Computed values

According to DFT-HSE06, tetragonal InCuRb2Cl6 in I4/mmm has a calculated band gap of 0.93 eV.
According to DFT (LDA), TiN has a N(E) within ~0.4 eV of E_F of 0.386 states/eV per atom.
According to r2SCAN+rVV10, PdRuNi2Ge2Si2 in Pm (2 + 2 superlattice) has a cell volume per atom of 13.5 A^3/atom.
According to PBE+D3(BJ), a freestanding sheet of Janus PtSSe (4-layer stack) has a cleavage energy of 0.75 J/m2.
According to DFT-r2SCAN, triclinic LuLaAg2S4 in P-1 has a calculated density of 5.78 g/cm^3, a formation energy with respect to competing phases of 29 meV per atom and a cohesive energy of 4.78 eV/atom.
According to non-SCC DFTB (tight binding), low quartz (SiO2) has a Debye temperature from elastic constants of 504.2 K. When it is measured, the Debye temperature is 560 K (quartz, single crystal, low-temperature limit).
According to r2SCAN+U, monoclinic Mo2Al3Li5O10 in Pc has a calculated density of 3.83 g/cm^3 and a formation energy with respect to competing phases of 17 meV per atom.
According to DFT-r2SCAN, cubic Cs2GeCl6 in Fm-3m has a cell volume per atom of 30.6 A^3/atom. Experimentally, Cs2GeCl6 (Fm-3m) has a volume of 29.56 Å³/atom (diffraction).
According to PBE+D3(BJ), a sheet of PtS2 in P-3m1 (2 layers) has a cleavage energy of 0.61 J/m2.
According to DFT-r2SCAN, orthorhombic Li2Cl2O6 in Pmn21 has a calculated density of 2.36 g/cm^3, a formation energy with respect to competing phases of 158 meV per atom and a cohesive energy of 2.97 eV/atom. In experiments on Li2Cl2O6 (phase not stated), the density is 2.631 g/cm³ (293 K).
According to DFT (LDA), a freestanding sheet of monoclinic SnTiSe4 in C2/m (1 ML) has a cleavage energy of 0.27 J/m2.
At the HSE06@PBE level, c-BN shows a calculated band gap of 5.86 eV. Experimentally, it has a band gap of 6.27 eV (β, indirect).
At the SevenNet-l3i5 (machine-learned potential) level, tetragonal ZrHfGe2O8 in I-4 shows an incompressibility of 212 GPa.
At the DFT-r2SCAN level, a W dopant on a Re site (site 3 of 3) in hexagonal Re7B3 in P63mc (7.14% W doping) shows a N(E) within ~0.4 eV of E_F of 0.487 states/eV per atom.
According to DFT-PBE, GeSi3O8 in C2 (remark: doubtful: it includes the strain energy of another functional's geometry) has a formation energy of -2.39 eV/atom.
According to DFT-PBE, SrMgSiSe4 in I-4 has a formation energy of -1.14 eV/atom.